{"formula": "Se3Te2", "sg": "Cc", "xc": "DD-r2SCANH", "theoretical energy gap [eV]": 1.33, "experiment": "Te0.4Se0.6 (alloy, P3121): band gap 1.25 eV (film, transmittance and reflectance)"}
{"formula": "Ga5PAs3Sb (11-20)", "sg": "R3m, #160", "case": "8.1 Å thick film", "xc": "HISS", "theoretical energy gap [eV]": 1.74}
{"formula": "LiAlP2S6", "sg": "C2, #5", "xc": "DD-r2SCANH", "theoretical energy gap [eV]": 4.24}
{"formula": "molybdenum sesquioxide", "sg": "R-3c, #167", "xc": "r2SCANh", "theoretical energy gap [eV]": 0.20}
{"formula": "CsCdInTe3", "sg": "C2/c, #15", "xc": "SCAN", "theoretical energy gap [eV]": 1.56, "experiment": "band gap 1.78 eV (monoclinic)"}
{"formula": "BaFeSeO6", "sg": "C2", "case": "spins up-down-up-down", "xc": "HSE", "theoretical energy gap [eV]": 3.35}
{"formula": "UB4", "sg": "P4/mbm", "xc": "r²SCAN", "theoretical energy gap [eV]": 0.00, "experiment": "band gap 0 eV (a metal, no gap)"}
{"formula": "PbTe2", "sg": "Pnnm", "case": "(010) surface, 11.8 Å film", "xc": "BEEF-vdW", "remark": "doubtful: the gap is so narrow that the bands may be crossed or inverted", "theoretical energy gap [eV]": 0.09}
{"formula": "CoZr6Cl15", "sg": "Im-3m", "xc": "HSE", "theoretical energy gap [eV]": 1.85}
{"formula": "C2H8CdI2N4Se2", "sg": "P2_1/c, #14", "xc": "rVV10", "theoretical energy gap [eV]": 2.54}
{"formula": "MgBeS2", "sg": "Pca2_1, #29", "xc": "DD-r2SCANH", "theoretical energy gap [eV]": 5.48}
{"formula": "ZnSnGe2Cl8", "sg": "P-1, #2", "xc": "HSE", "theoretical energy gap [eV]": 3.79}